Task: estimate the r2SCAN result for Y₃Ir₂Zn in P4/mmm.
Answer: shortest Y–Ir bond length 2.94 Å and shortest Y–Zn bond length 3.08 Å

Q: What does PBEsol give for In₄Ga₂N₃As₃ in P3m1?
A: The V/N is 19.7 Å3/atom.

Task: estimate the r2SCAN result for CaAu₂Al₅ in Immm.
Answer: mean imaginary part of the interband dielectric function from 800 to 2500 nm 19

Q: What does r2SCAN give for Cu₉Ag in P4/mmm (remark: metallic, and in good metals electrons carry most of the heat)?
A: The ratio of bulk modulus to shear modulus is 2.99, the longitudinal sound velocity v_L is 4.87 km/s, the transverse elastic wave velocity v_t is 2.34 km/s, the average sound velocity is 2.64 km/s, the Debye temperature (Θ_D) is 342 K and the κ_L,min is 1.0 W/(m·K).

Q: What does r2SCAN shifted to the HSE06 gap give for Mg4CdS5 in I-4m2?
A: The static refractive index n(0) is 2.03, the high-frequency dielectric constant is 4.11, the index of refraction n for 589 nm light is 2.09, the long-wavelength birefringence is 0.006, the birefringence Δn at 589 nm is 0.006 and the Abbe's number is 21.

Q: What does r2SCAN with spin–orbit coupling give for CuCd₂GaS₄ in Cm (remark: The undoped crystal's own electrons and holes change the coefficient by 10 μV/K or more up to 10¹⁸ per cm³ at 300 K, up to 10¹⁹ at 600 K and up to 10²⁰ at 900 K, and the second set's often at heavier doping and lower temperature too. Those values, of which some even have their sign reversed, hang on the gap, and on giving electrons and holes the same relaxation time. r2SCAN usually makes a gap too narrow. HSE06 gives these bands a gap of 1.13 eV)?
A: The relaxation-time-normalized electrical conductivity of the undoped crystal along its most conductive axis at 300 K is 0.017 ×10¹⁸ per Ω m s, the relaxation-time-normalized electrical conductivity of the undoped crystal along its most conductive axis at 600 K is 0.57 ×10¹⁸ per Ω m s, the relaxation-time-normalized electrical conductivity of the undoped crystal along its most conductive axis at 900 K is 2.2 ×10¹⁸ per Ω m s, the second-largest eigenvalue of the σ/τ tensor at zero doping and 300 K is 0.010 ×10¹⁸ per Ω m s, the second-largest eigenvalue of the σ/τ tensor at zero doping and 600 K is 0.36 ×10¹⁸ per Ω m s and the second-largest eigenvalue of the σ/τ tensor at zero doping and 900 K is 1.4 ×10¹⁸ per Ω m s.

Q: What does PBEsol give for K2TeS2 in Cmc21?
A: The electron effective mass m* is 0.46 m0.

Task: estimate the r2SCAN result for NaHg₂ in P6/mmm (elements: metals).
Answer: E_form of the lowest-energy stoichiometric antisite pair 0.80 eV

Q: What does r2SCAN+rVV10 give for Zn₃InBi₃ in C222?
A: The heat of formation is 0.14 eV/atom.

Q: What does r2SCAN give for Y₃Bi₅O₁₂ in I4̄3m?
A: The B_0 is 70 GPa.

Q: What does r2SCAN give for RhIrZnSi in F4̄3m?
A: The B_0 is 251 GPa.

Q: What does r2SCAN give for InTa(PO₄)₂(SO₄) in Cc?
A: The V/N is 14.6 Å3/atom.

Q: What does r2SCAN give for Y₂MgRhO₆ in P2₁/c?
A: The V_zz(Y) is -7.29 ×10²¹ V/m², the (V_xx − V_yy)/V_zz at the Y site is 0.46, the V_zz(Mg) is 0.59 ×10²¹ V/m², the (V_xx − V_yy)/V_zz at the Mg site is 0.56, the Mg quadrupolar coupling magnitude is 2.82 MHz and the highest Mg NQR frequency is 0.801 MHz.

Task: estimate the PET-OMat-S (machine-learned potential) result for InGa₅AlP₇ in R3m.
Answer: C44 40.04 GPa, isotropic Poisson ratio (VRH) 0.246, estimated Vickers hardness (empirical correlation) 6.772 GPa, speed of sound (longitudinal, polycrystalline) 5.859 km/s, polycrystalline transverse sound velocity 3.400 km/s and Θ_D (elastic) 403.2 K

Task: estimate the HSE06 result for the (01-12) surface of Cs2NaAl3F12 in R-3m (ending in Cs over 2 F, from the bulk band edges).
Answer: surface ionisation energy 9.16 eV

Q: What does HSE06 with spin–orbit coupling give for conduction electrons in BaB₂Se₆ in Cmce?
A: The thermopower at 600 K for a doping level of 1e+18 cm⁻³ is -696 μV/K, the thermopower at 600 K for a doping level of 1e+19 cm⁻³ is -498 μV/K, the thermopower at 600 K for a doping level of 1e+20 cm⁻³ is -301 μV/K and the thermopower at 600 K for a doping level of 1e+21 cm⁻³ is -119 μV/K.

Task: estimate the r2SCAN+rVV10 result for C₁₀H₁₅Cl in P1̄.
Answer: rigidity modulus 4.9 GPa, modulus of elasticity in tension 12.7 GPa, Poisson's ratio (μ) 0.31, crystal density 1.38 g/cm³, bulk modulus (K) 10.9 GPa and universal anisotropy index A^U 2.1

Q: What does r2SCAN give for Ca₃Zn₆Sn₅ in Pmmn?
A: The mean atoms-in-molecules (AIM) charge on Ca is 1.38 e, the mean atoms-in-molecules (AIM) charge on Zn is -0.15 e and the mean atoms-in-molecules (AIM) charge on Sn is -0.65 e.

Q: What does r2SCAN give for ZnMnAl₄Se₈ in C2 (at T = 600 K)?
A: The third-order force as a percentage of the second-order force for classical thermal displacements is 25, the percentage of the inverse lifetime of heat-carrying phonons due to four-phonon collisions is 14 and the wave-like tunneling share of κ_L in percent is 4.

Task: estimate the r2SCAN result for Li₂Sr₆Cr₂ON₈ in P1̄.
Answer: vibrational contribution to the free energy at 50 K 64 meV/atom, vibrational contribution to the free energy at 100 K 62 meV/atom, vibrational contribution to the free energy at 200 K 51 meV/atom, vibrational contribution to the free energy at 298 K 32 meV/atom, vibrational contribution to the free energy at 600 K -61 meV/atom and vibrational contribution to the free energy at 1000 K -241 meV/atom

Task: estimate the r2SCAN result for Ni₃AuH in Pm3̄m.
Answer: V/N 10.2 Å3/atom

Q: What does r2SCAN give for Sc4AuSiC2 in P-6m2?
A: The calculated electronic band gap E_g with SOC included is 0.00 eV.

Task: estimate the r2SCAN result for Pt6SnTe2 in I4mm.
Answer: mean atoms-in-molecules (AIM) charge on Pt -0.38 e, mean atoms-in-molecules (AIM) charge on Sn 1.25 e and mean atoms-in-molecules (AIM) charge on Te 0.51 e

Task: estimate the r2SCAN result for FrKSnO3 in C2/c.
Answer: V/N 20.0 Å3/atom

Task: estimate the r2SCAN result for Ti10In3Sb3 in P-62m.
Answer: B_0 113 GPa

As measured, PbBiO2Cl (alloy, I4/mmm) has a band gap of 2.4 eV (absorption edge in diffuse reflectance at ambient pressure).
Q: What does HISS give for a germanium substitutional on bismuth (Ge_Bi) in PbBiO₂Cl in P2₁/m (1 of 8 replaced)?
A: The calculated largest energy gap near the Fermi level is 2.591 eV, the calculated energy gap between occupied and unoccupied states is 2.591 eV, the net μ_spin per cell is 1 μ_B and the highest spin magnetic moment among all atomic sites is 0.199 μ_B.

Task: estimate the PBEsol result for BaSr₂Li₄ in Immm.
Answer: V/N 37.1 Å3/atom

Q: What does r2SCAN give for W₂Cr₃B₄ in P2₁/c?
A: The W 5d PDOS at E_F (states/eV/W atom) is 0.56, the Cr 3d PDOS at E_F (states/eV/Cr atom) is 1.15 and the B 2p PDOS at E_F (states/eV/B atom) is 0.075.

As measured, CuInSe2 (I-42d) has a volume of 24.26 Å³/atom (diffraction).
Task: estimate the r2SCAN+rVV10 result for copper indium diselenide (CuInSe₂) in Pbam.
Answer: V/N 24.4 Å3/atom

Task: estimate the r2SCAN with spin–orbit coupling result for conduction electrons in CuSe₂Cl in P2₁/c (remark: The undoped crystal's own electrons and holes change the coefficient by 10 μV/K or more up to 10¹⁸ per cm³ at 600 K and up to 10¹⁹ at 900 K, and the second set's often at heavier doping and lower temperature too. Those values hang on the gap, and on giving electrons and holes the same relaxation time. r2SCAN usually makes a gap too narrow).
Answer: thermopower at 300 K for a doping level of 1e+18 cm⁻³ -485 μV/K, thermopower at 300 K for a doping level of 1e+19 cm⁻³ -290 μV/K and thermopower at 300 K for a doping level of 1e+20 cm⁻³ -124 μV/K

Q: What does r2SCAN with spin–orbit coupling give for conduction electrons in CaZrGeO₅ in P1̄?
A: The thermopower at 900 K for a doping level of 1e+18 cm⁻³ is -570 μV/K, the thermopower at 900 K for a doping level of 1e+19 cm⁻³ is -373 μV/K, the thermopower at 900 K for a doping level of 1e+20 cm⁻³ is -187 μV/K and the thermopower at 900 K for a doping level of 1e+21 cm⁻³ is -61 μV/K.

Q: What does r2SCAN+rVV10 give for Pb (111) in contact with K2NiF4-structured Sr₂TiO₄ (001) (remark: this method failed a lab check: a work of adhesion's change between two substrates)?
A: The ideal work of separation is 0.55 J/m^2, the work of adhesion (capped at twice the metal surface energy) is 0.55 J/m^2 and the Young–Dupré contact angle is 79 degrees.